First-principles data

crystal & symmetry & case & functional & remark & result & measured \\
\hline
CaAg$_{2}$In & Fm$\bar{3}$m & lattice parameters set to YAg$_{2}$In values & LDA (VWN) & - & calculated E$_{g}$ 0.00 eV & - \\
wurtzite CdSe & P6$_{3}$mc & - & DFT-r2SCAN & - & Frohlich mass (hole) 0.75 m_0; Fröhlich effective mass for electrons 0.10 m_0 & - \\
CO$_{2}$ & P4$_{2}$/mnm & - & r2SCAN+rVV10 & without LO-TO splitting & highest Γ-point phonon frequency 2366 cm^-1 & CO2 (alpha-CO2 (cubic), Pa-3): highest zone-centre phonon = 2344 cm⁻¹ (film, 65 K, infrared transmission spectroscopy) \\
ordered TlSe$_{0.5}$S$_{0.5}$ & Fmmm & - & r2SCAN+rVV10 & - & calculated direct band gap with SOC 0.81 eV & - \\
BaTi$_{4}$O$_{9}$ & Pmmn & Ta incorporated on the Ti sublattice, 4e site at (0.25, 0.63, 0.25), most favorable growth conditions for the defect & r2SCAN with HSE06 band edges & further charges may be stable & energy of defect formation with the Fermi level at the gap centre -1.33 eV & - \\
LaAsO$_{4}$ & I4$_{1}$/amd & lattice parameters set to LaVO$_{4}$ values & HSE06+BSE & doubtful & electron–hole binding energy of the lowest direct excitonic state 0.894 eV; refractive index n at 589 nm with electron-hole interaction 1.890 & - \\
YGa$_{2}$ & I4$_{1}$/amd & - & DFT-PBEsol & - & elastic tensor component C$_{33}$ 193.5 GPa; elastic tensor component C$_{44}$ 58.26 GPa; ν (Hill average) 0.239; polycrystalline longitudinal sound velocity 5.005 km s⁻¹; aggregate shear-wave velocity V$_{S}$ 2.932 km s⁻¹; θ$_{D}$ from the mean sound velocity 354.6 K & - \\
Tl$_{3}$Sr$_{2}$PaTe$_{6}$ & C2/m & - & r2SCAN+rVV10 shifted to the HSE06 gap & - & refractive index extrapolated to infinite wavelength 2.79; high-frequency dielectric constant 7.78; index of refraction at 589 nm 3.26; long-wavelength birefringence 0.136; birefringence Δn at 589 nm 0.215; direct optical absorption onset E$_{onset}$ at 1 μm⁻¹ 2.18 eV & - \\
CaGe$_{2}$ contact to Si(111) & - & - & r2SCAN with HSE06 band edges & - & Schottky barrier Φ$_{n}$ 0.20 eV; Schottky barrier Φ$_{p}$ 0.92 eV & - \\
ordered AlSCl$_{0.5}$Br$_{0.5}$ & Cm & +1.2% (010) biaxial strain & r2SCAN+D3(BJ) & - & lowest zone-center optical phonon frequency (negative if imaginary) 53.37 cm^-1 & - \\
Pt$_{2}$Ge contact to CdZnTe$_{2}$(001) & - & - & DFT-r2SCAN & - & interface energy E$_{int}$ 0.88 J/m² & - \\
tetragonal MgGeAs$_{2}$(110) deposited on rhombohedral Ba$_{2}$NF(01$\bar{1}$2) & - & - & r2SCAN+rVV10 & - & interfacial work of separation 0.59 J/m²; minimum distance across the interface d$_{min}$ 3.31 angstrom & - \\